{"formula": "magnesium gallium germanide MgGaGe", "sg": "R3̄m", "xc": "DFT (r2SCAN)", "ΔE_hull [meV per atom]": 127, "E_coh [eV atom⁻¹]": 2.86, "density of states at the Fermi level [per eV per atom]": 0.24, "band-structure Sommerfeld coefficient γ_band [mJ/(mol K²)]": 1.74, "mass density [g/cm^3]": 4.41}
{"formula": "AlAsO₄", "sg": "Cmmm", "xc": "DFT (r2SCAN)", "lowest zone-centre optic mode frequency (negative when imaginary) [cm^-1]": 182.7, "orientation-averaged linear thermal expansion coefficient αL(300 K) [10⁻⁶/K]": 5.288, "mean Gruneisen parameter ⟨γ⟩ (300 K)": 1.244, "heat capacity Cp at room temperature [J/(mol K)]": 95.94, "entropy (298.15 K) [J/(mol K)]": 68.22}
{"formula": "alpha-Sr₃(PO₄)₂", "sg": "R3̄m", "xc": "DFT (r2SCAN)", "constant-volume heat capacity (Cv, 50 K) [J/(mol K)]": 49, "constant-volume heat capacity (Cv, 100 K) [J/(mol K)]": 116, "constant-volume heat capacity (Cv, 200 K) [J/(mol K)]": 187, "constant-volume heat capacity (Cv, 298 K) [J/(mol K)]": 229, "constant-volume heat capacity (Cv, 600 K) [J/(mol K)]": 287, "constant-volume heat capacity (Cv, 1000 K) [J/(mol K)]": 309}
{"formula": "Co₄Cu₃ intermetallic", "sg": "R3̄m", "xc": "PBEsol+DMFT", "linear specific heat coefficient γ [mJ/(mol K²)]": 60.655}
{"formula": "Ca₄AuGa₃ intermetallic", "sg": "Pmm2", "xc": "DFT (r2SCAN)", "ΔE_hull [meV per atom]": 24, "E_coh [eV atom⁻¹]": 3.12, "density of states at the Fermi level [per eV per atom]": 0.61, "band-structure Sommerfeld coefficient γ_band [mJ/(mol K²)]": 11.44, "mass density [g/cm^3]": 4.55, "spin-orbit-corrected formation energy per atom [eV atom⁻¹]": -0.599}
{"formula": "zincblende Ge₀.₅Si₀.₅", "experiment": "Ge0.5Si0.5 (diamond-type random alloy, Fd-3m): highest zone-centre phonon 490 cm⁻¹ (film, 300 K, Raman scattering)", "xc": "harmonic phonons in HSE06 (as a correction to r2SCAN's)", "phonon entropy at 298 K calculated with the HSE06 hybrid functional [J/(mol K)]": 24.4, "lattice heat capacity at 298 K from HSE06 harmonic phonons [J/(mol K)]": 21.3, "HSE06 ratio of the top to the bottom of the first phonon gap (1 if gapless)": 1.41, "highest zone-centre mode wavenumber from HSE06 neglecting LO/TO splitting [cm^-1]": 422, "HSE06 most negative phonon frequency (0 if no imaginary modes) [cm^-1]": 0, "lowest HSE06 optical phonon frequency at Γ (negative if imaginary) [cm^-1]": 422}
{"formula": "WMnPd6", "sg": "P4/mmm", "xc": "DFT (r2SCAN)", "ΔE_hull [meV per atom]": 16, "E_coh [eV atom⁻¹]": 4.69, "density of states at the Fermi level [per eV per atom]": 0.30, "band-structure Sommerfeld coefficient γ_band [mJ/(mol K²)]": 5.76, "mass density [g/cm^3]": 12.23, "spin-orbit-corrected formation energy per atom [eV atom⁻¹]": -0.210}
{"formula": "yttrium scandium vanadium oxide YScV₂O₈", "sg": "I4̄", "xc": "DFT (PBEsol)", "mean electronic dielectric constant ε∞": 5.636, "orientation-averaged linear thermal expansion coefficient αL(300 K) [10⁻⁶/K]": 7.343, "mean Gruneisen parameter ⟨γ⟩ (300 K)": 1.262, "heat capacity Cp at room temperature [J/(mol K)]": 224.0, "entropy (298.15 K) [J/(mol K)]": 214.3, "directionally averaged long-wavelength refractive index": 2.374}
{"formula": "ScNiGa3", "sg": "Pnma", "xc": "DFT (r2SCAN)", "ΔE_hull [meV per atom]": 33, "E_coh [eV atom⁻¹]": 3.99, "density of states at the Fermi level [per eV per atom]": 0.39, "band-structure Sommerfeld coefficient γ_band [mJ/(mol K²)]": 4.65, "mass density [g/cm^3]": 6.55}
{"formula": "epsilon-Ti₂N", "xc": "PBEsol+DMFT", "linear specific heat coefficient γ [mJ/(mol K²)]": 4.386}
{"formula": "Ti₆CoCuRh₄ intermetallic", "sg": "I4/mmm", "xc": "PBEsol+DMFT", "linear specific heat coefficient γ [mJ/(mol K²)]": 46.66}
{"formula": "CoPt₄Pd intermetallic", "sg": "P4/mmm", "xc": "PBEsol+DMFT", "linear specific heat coefficient γ [mJ/(mol K²)]": 76.62}